First-principles data

PBEsol+DMFT run on L12 CoPt3, -0.5% strain applied along the [001] axis finished: electronic specific heat coefficient Cel/T = 74.80 mJ/(mol K²)
r2SCAN+rVV10 run on amorphous Si0.64La0.22Mg0.08K0.06O1.72 (remark: a learned potential made the glass) finished: lattice vibrational entropy at 300 K = 2.09 k_B per atom, zero point energy EZP = 89.2 meV per atom
PBEsol+DMFT run on FeGa (space group #221) finished: electronic specific heat coefficient Cel/T = 14.518 mJ/(mol K²)
r2SCAN meta-GGA run on ordered Cu3Ga0.75Al0.25 (space group #123) finished: energy above hull (E_hull) = 10 meV per atom, crystal binding energy relative to isolated atoms = 3.80 eV atom⁻¹, DOS at the Fermi level = 0.27 per eV per atom, band-structure Sommerfeld coefficient γ_band = 2.60 mJ/(mol K²), density ρ = 8.55 g/cm^3
r2SCAN+rVV10 run on amorphous As26Se43S31 (remark: a learned potential made the glass) finished: lattice vibrational entropy at 300 K = 4.70 k_B per atom, zero point energy EZP = 31.0 meV per atom
r2SCAN+rVV10 run on SrPtSb (space group #187) finished: vibrational entropy at 50 K = 24.9 J/(mol K), vibrational entropy at 100 K = 60.3 J/(mol K), vibrational entropy at 200 K = 106.2 J/(mol K), vibrational entropy at 298 K = 135.0 J/(mol K), vibrational entropy at 600 K = 186.6 J/(mol K), vibrational entropy at 1000 K = 224.7 J/(mol K)
r2SCAN+rVV10 run on Tl2AgI3 (space group #148) finished: vibrational entropy at 50 K = 112.2 J/(mol K), vibrational entropy at 100 K = 202.8 J/(mol K), vibrational entropy at 200 K = 302.4 J/(mol K), vibrational entropy at 298 K = 361.8 J/(mol K), vibrational entropy at 600 K = 466.2 J/(mol K), vibrational entropy at 1000 K = 542.4 J/(mol K)
r2SCAN meta-GGA run on amorphous W59Mo33Ta8 (remark: a learned potential made the glass; some cells are partly ordered) finished: DOS at the Fermi level = 0.74 per eV per atom, unrenormalized Sommerfeld coefficient γ = 2.0 ×10⁻⁴ k_B/K per atom
PBEsol+DMFT run on Ta3Co4Ge2Si2 (space group Immm) finished: electronic specific heat coefficient Cel/T = 12.14 mJ/(mol K²)
PBEsol+DMFT run on MgScIrNi (space group #216), (110)-oriented surface, 4.4 Å thick finished: electronic specific heat coefficient Cel/T = 4.352 mJ/(mol K²)
DFT (PBEsol) run on half-Heusler ScNiBi finished: lowest Γ-point phonon frequency excluding acoustic modes (imaginary reported as negative) = 180.8 cm^-1, mean linear expansion coefficient α at 300 K = 10.89 ppm/K, Grüneisen γ(300 K) = 1.648, heat capacity Cp at 300 K = 71.85 J/(mol K), entropy (298.15 K) = 101.19 J/(mol K)
r2SCAN+rVV10 run on RuBr2Cl (space group #38) finished: energy above hull (E_hull) = 7 meV per atom, crystal binding energy relative to isolated atoms = 3.28 eV atom⁻¹, DOS at the Fermi level = 0.61 per eV per atom, band-structure Sommerfeld coefficient γ_band = 5.76 mJ/(mol K²), density ρ = 4.93 g/cm^3
r2SCAN meta-GGA run on CoNiPdPt (space group #119) finished: energy above hull (E_hull) = 25 meV per atom, crystal binding energy relative to isolated atoms = 4.86 eV atom⁻¹, DOS at the Fermi level = 0.74 per eV per atom, band-structure Sommerfeld coefficient γ_band = 7.00 mJ/(mol K²), density ρ = 13.16 g/cm^3, formation energy with SOC = -0.064 eV atom⁻¹
r2SCAN meta-GGA run on PdRuTe4 (space group #14) finished: energy above hull (E_hull) = 54 meV per atom, crystal binding energy relative to isolated atoms = 3.56 eV atom⁻¹, DOS at the Fermi level = 0.72 per eV per atom, band-structure Sommerfeld coefficient γ_band = 10.20 mJ/(mol K²), density ρ = 8.43 g/cm^3, formation energy with SOC = -0.303 eV atom⁻¹
r2SCAN+rVV10 run on La9Sb5O5 (space group #85) finished: energy above hull (E_hull) = 0.0 meV per atom, crystal binding energy relative to isolated atoms = 5.98 eV atom⁻¹, DOS at the Fermi level = 0.34 per eV per atom, band-structure Sommerfeld coefficient γ_band = 15.0 mJ/(mol K²), density ρ = 6.34 g/cm^3, formation energy with SOC = -2.496 eV atom⁻¹
r2SCAN+rVV10 run on PdPtTe3 (space group R-3) finished: energy above hull (E_hull) = 98 meV per atom, crystal binding energy relative to isolated atoms = 3.92 eV atom⁻¹, DOS at the Fermi level = 0.43 per eV per atom, band-structure Sommerfeld coefficient γ_band = 5.00 mJ/(mol K²), density ρ = 9.21 g/cm^3, formation energy with SOC = -0.290 eV atom⁻¹
r2SCAN meta-GGA run on Ag4Zn5 (space group #139) finished: energy above hull (E_hull) = 26 meV per atom, crystal binding energy relative to isolated atoms = 2.12 eV atom⁻¹, DOS at the Fermi level = 0.24 per eV per atom, band-structure Sommerfeld coefficient γ_band = 5.22 mJ/(mol K²), density ρ = 9.07 g/cm^3
r2SCAN meta-GGA run on TiTa2Nb (space group #123) finished: energy above hull (E_hull) = 58 meV per atom, crystal binding energy relative to isolated atoms = 6.70 eV atom⁻¹, DOS at the Fermi level = 1.35 per eV per atom, band-structure Sommerfeld coefficient γ_band = 12.72 mJ/(mol K²), density ρ = 11.74 g/cm^3, formation energy with SOC = 0.045 eV atom⁻¹
r2SCAN meta-GGA run on ruthenium (Ru) (space group #194) finished: constant-pressure heat capacity at 300 K = 24.7 J/(mol K), specific heat (300 K) = 0.245 J/(g K), electronic specific heat Cel = 0.7 J/(mol K); vs experiment: Ru (hcp, P63/mmc): heat capacity = 24.3 J/(mol K) (273 K)
r2SCAN meta-GGA run on ScTl (space group #123) finished: energy above hull (E_hull) = 0.0 meV per atom, crystal binding energy relative to isolated atoms = 3.41 eV atom⁻¹, DOS at the Fermi level = 0.59 per eV per atom, band-structure Sommerfeld coefficient γ_band = 2.78 mJ/(mol K²), density ρ = 9.03 g/cm^3, formation energy with SOC = -0.407 eV atom⁻¹
r2SCAN meta-GGA run on EuFe4Al8 (space group I4/mmm) finished: CV at 50 K = 38 J/(mol K), CV at 100 K = 140 J/(mol K), CV at 200 K = 252 J/(mol K), CV at 298 K = 289 J/(mol K), CV at 600 K = 315 J/(mol K), CV at 1000 K = 321 J/(mol K)
r2SCAN+rVV10 run on amorphous Ge21P9Se70 (remark: a learned potential made the glass) finished: lattice vibrational entropy at 300 K = 4.74 k_B per atom, zero point energy EZP = 30.2 meV per atom
r2SCAN meta-GGA run on CaGe3 (space group R-3m) finished: energy above hull (E_hull) = 204 meV per atom, crystal binding energy relative to isolated atoms = 3.65 eV atom⁻¹, DOS at the Fermi level = 0.38 per eV per atom, band-structure Sommerfeld coefficient γ_band = 3.60 mJ/(mol K²), density ρ = 5.13 g/cm^3; vs experiment: CaGe3 (I4/mmm): Sommerfeld coefficient = 6.32 mJ/(mol K²) (from the heat capacity)
PBEsol+DMFT run on Ta3W4Mo2 (space group #164) finished: electronic specific heat coefficient Cel/T = 10.035 mJ/(mol K²)
r2SCAN meta-GGA run on Y2Pt8B (space group #38) finished: energy above hull (E_hull) = 32 meV per atom, crystal binding energy relative to isolated atoms = 6.30 eV atom⁻¹, DOS at the Fermi level = 0.40 per eV per atom, band-structure Sommerfeld coefficient γ_band = 10.4 mJ/(mol K²), density ρ = 15.4 g/cm^3, formation energy with SOC = -0.824 eV atom⁻¹
PBEsol+DMFT run on TiCu2Al (space group #225) finished: electronic specific heat coefficient Cel/T = 4.480 mJ/(mol K²)
r2SCAN meta-GGA run on LaHfTaIr2 (space group #119) finished: energy above hull (E_hull) = 9 meV per atom, crystal binding energy relative to isolated atoms = 7.30 eV atom⁻¹, DOS at the Fermi level = 0.56 per eV per atom, band-structure Sommerfeld coefficient γ_band = 6.65 mJ/(mol K²), density ρ = 13.48 g/cm^3, formation energy with SOC = -0.813 eV atom⁻¹
r2SCAN meta-GGA run on Ca3Ni2Ge3 (space group #63) finished: energy above hull (E_hull) = 36 meV per atom, crystal binding energy relative to isolated atoms = 3.99 eV atom⁻¹, DOS at the Fermi level = 0.65 per eV per atom, band-structure Sommerfeld coefficient γ_band = 12.16 mJ/(mol K²), density ρ = 4.77 g/cm^3
r2SCAN meta-GGA run on amorphous Co39W61 (remark: a learned potential made the glass; some cells are partly ordered) finished: lattice vibrational entropy at 300 K = 4.26 k_B per atom, zero point energy EZP = 29.5 meV per atom
PBEsol+DMFT run on Co4Ni3Ga (space group I4/mmm), -1% biaxial strain in the (001) plane finished: electronic specific heat coefficient Cel/T = 114.24 mJ/(mol K²)
r2SCAN meta-GGA run on RbOH·H2O (space group #36) finished: vibrational entropy at 50 K = 17.4 J/(mol K), vibrational entropy at 100 K = 45.6 J/(mol K), vibrational entropy at 200 K = 87.0 J/(mol K), vibrational entropy at 298 K = 117.0 J/(mol K), vibrational entropy at 600 K = 181.8 J/(mol K), vibrational entropy at 1000 K = 240.0 J/(mol K)
r2SCAN+U+rVV10 run on RbFe2Cl8 (space group #12) finished: energy above hull (E_hull) = 98 meV per atom, DOS at the Fermi level = 0.11 per eV per atom, band-structure Sommerfeld coefficient γ_band = 2.9 mJ/(mol K²), density ρ = 2.51 g/cm^3